According to r2SCAN+rVV10, InAlTe3 (Cc) has a formation energy from the elements of -0.5 eV atom⁻¹.
At the r2SCAN level, URuSb2 (P4/nmm) shows a formation energy from the elements of -0.5 eV atom⁻¹.
According to r2SCAN, CoF2 (P42/mnm) has a formation energy from the elements of -2.2 eV atom⁻¹. In experiments on it, the formation enthalpy is -672.7 kJ/mol (powder, 298.15 K, solid-state emf).
At the r2SCAN level, Mg2ZrS4 (P4122) shows a formation energy from the elements of -1.7 eV atom⁻¹.
According to r2SCAN, ErCu2Ge2 (I4/mmm) has a formation energy from the elements of -0.5 eV atom⁻¹.
According to r2SCAN, Pd4Pt5Ge4 (I4/m) has a formation energy from the elements of -0.4 eV atom⁻¹.
According to r2SCAN, K3RbGe2I8 (Amm2) has a formation energy from the elements of -1.2 eV atom⁻¹.
According to HSE06, MgYPt4Al2 (R-3m) (remark: doubtful: it includes the strain energy of another functional's geometry) has a formation energy from the elements of -1.2 eV atom⁻¹.
At the vdW-DF2 level, CsOsBr6 (R-3m) shows a formation energy from the elements of -0.9 eV atom⁻¹.
At the r2SCAN+rVV10 level, TaNbSb2 (C2/m) shows a formation energy from the elements of -0.3 eV atom⁻¹.
According to PET-OMat-S (machine-learned potential), MnCo3Ni2 (Amm2) has a formation energy from the elements of 0.0 eV atom⁻¹.
At the WC level, Hf2GeN4 (P-3m1) (remark: doubtful: it includes the strain energy of another functional's geometry) shows a formation energy from the elements of -0.9 eV atom⁻¹.